Calculations on TlRe3Se4Cl2 (space group P-1) with r²SCAN+rVV10 (remark: without LO-TO splitting) yield a highest-frequency Γ mode without LO–TO splitting of 313 cm-1.
With DFT-r2SCAN, we obtain for Sc2CoIr3Si4 (space group P-4m2) an interband ε2 at 3 eV of 13 and an interband ε2 at 5 eV of 7.0.
Calculations on AlGaHfMgO6 (space group R3) with MACE-MPA-0 (machine-learned potential) yield a bulk modulus of 164 GPa.
With DFT-HSE06, we obtain for a Sn-on-Sr antisite defect (SnSr) in O4SnSr2 (space group Cmce) (remark: further charges may be stable) an ε(0/2+) − Ev of 2.46 eV and an Ec − ε(0/2+) of 2.15 eV.
With DFT-r2SCAN, we obtain for BLaRh3Si (space group Cmcm) a Vzz(B) of 0.66 ×10²¹ V/m², an electric field gradient asymmetry η at the boron nucleus of 0.17, a B quadrupolar coupling magnitude of 0.651 MHz and a B NQR frequency ν_NQR (highest line) of 0.327 MHz.
Calculations on IrNbV4 (space group F-43m) with r²SCAN+rVV10 yield a density of states N(E) averaged over approximately EF ± 0.2 eV of 1.215 states/eV per atom.
Measurements on BiO4V (C2/c) find a static permittivity of 68 (polycrystal, microwave measurement at 5 GHz). Calculations on tetragonal scheelite BiO4V with DFT-r2SCAN yield a static relative permittivity of 74.6.
With DFT-r2SCAN, we obtain for Ag3MnCr2Se6 (space group C2/m) a modulus of rigidity (G) of 19.4 GPa, an elastic modulus of 53.6 GPa, a Poisson ratio of 0.38, a theoretical density of 6.63 g/cm³, a B of 74.2 GPa and an elastic anisotropy (universal index) of 1.9.
Calculations on Ni2PtZn4 (space group I4/mmm) with DFT-r2SCAN yield a mean Bader effective charge QB of Ni of -0.18 e, a mean Bader effective charge QB of Pt of -1.07 e and a mean Bader effective charge QB of Zn of 0.36 e.
Calculations on a C dopant on an As site adjacent to a C dopant on an As site (CAs–CAs) in zinc-blende AsGa with DFT-HSE06 yield a binding energy Eb for C_As′ + C_As′ → (C_As–C_As)′′ (positive if bound) of -0.49 eV.
Calculations on GeMo9 (space group P-1) with DFT-r2SCAN yield a theoretical density of 10.04 g/cm³, an energy above the lowest-energy combination of other phases of 55 meV per atom, an atomization energy per atom of 5.46 eV/atom and a DOS at the Fermi level of 0.49 per eV per atom.
Calculations on FeRu4Ta5 (space group P4/mmm) with r²SCAN + spin-orbit coupling yield a magneto-crystalline anisotropy energy density K_MCA of 0.83 MJ/m³, a magneto-crystalline anisotropy energy E_MCA of 0.80 meV per magnetic atom and a spin-only magnetisation of 0.09 T.
Calculations on BH7LiN (space group Pnma) with r²SCAN+rVV10 yield a mean atoms-in-molecules (AIM) basin volume for Li of 3.4 Å³, a mean atoms-in-molecules (AIM) basin volume for B of 3.8 Å³, a mean atoms-in-molecules (AIM) basin volume for N of 19.8 Å³ and a mean atoms-in-molecules (AIM) basin volume for H of 8.1 Å³.
Measurements on Ag2BaS4Sn (I222) find a band gap of 1.77 eV (powder, UV-Vis-NIR diffuse reflectance). Calculations on Ag2BaS4Sn (space group I222) with r²SCAN + spin-orbit coupling yield an Eg (r2SCAN+SOC) of 0.82 eV.
Calculations on Ca3Y2P4 (space group Cmcm) with DFT-r2SCAN yield a theoretical density of 3.06 g/cm³ and an atomization energy per atom of 4.63 eV/atom.
With r²SCAN with HSE06 band edges, we obtain for Si(001) with a ZrPt3 overlayer (remark: this method failed its lab check) an electron Schottky barrier of 0.56 eV and a hole Schottky barrier of 0.56 eV.